Calculated properties

We ran HSE06 on SrRbBr₃ [Imma] and found that its calculated E_g^dir is 5.59 eV and its bandgap calculated with spin–orbit coupling (SOC) is 5.43 eV.
As measured, BiSeI (Pnma) has a smallest direct gap of 1.39 eV (film, room-temperature photoluminescence peak) and an optical gap of 1.29 eV (roughly, at an unstated temperature, by diffuse reflectance, on a single crystal). We ran HSE06 on BiSeI [P2₁/m] and found that its calculated E_g^dir is 2.09 eV, its bandgap calculated with spin–orbit coupling (SOC) is 1.04 eV and its calculated smallest same-k valence-to-conduction gap with SOC is 1.15 eV.
We ran HSE06 on RhGaNa₂O₄ [P2/m] and found that its calculated E_g^dir is 3.38 eV and its bandgap calculated with spin–orbit coupling (SOC) is 3.38 eV.
When LiUVO6 [P-1] is calculated with HSE06, the calculated E_g^dir is 4.27 eV, the bandgap calculated with spin–orbit coupling (SOC) is 3.88 eV and the calculated smallest same-k valence-to-conduction gap with SOC is 3.99 eV.
When PoSe2 [C2/m] is calculated with HSE06+D3, the calculated E_g^dir is 0.92 eV, the ρ is 7.50 g cm⁻³ and the decomposition energy (negative if stable) is 42 meV per atom.
When UMg₂Ag₃Se₆ [C2/m] is calculated with HSE06, the calculated E_g^dir is 1.53 eV.
When Li₃P₁₁ [Cm] is calculated with HSE06, the calculated E_g^dir is 2.19 eV and the bandgap calculated with spin–orbit coupling (SOC) is 1.80 eV.
We ran HSE06 on Tl₂NaSbO₆ [R3] and found that its calculated E_g^dir is 1.75 eV, its bandgap calculated with spin–orbit coupling (SOC) is 1.71 eV and its calculated smallest same-k valence-to-conduction gap with SOC is 1.72 eV.
We ran HSE06 on ErOCl [R-3m] (remark: 4f levels left out) and found that its calculated E_g^dir is 6.44 eV.
We ran HSE06 on Zn4BeS5 [I-4m2] and found that its calculated E_g^dir is 3.80 eV.
We ran r²SCAN+U on CoAgCaF₆ [C2/c] and found that its calculated E_g^dir is 0.62 eV.
We ran r²SCAN+rVV10 on Hg₂PBr [Pmma] and found that its calculated E_g^dir is 1.40 eV and its bandgap calculated with spin–orbit coupling (SOC) is 1.42 eV.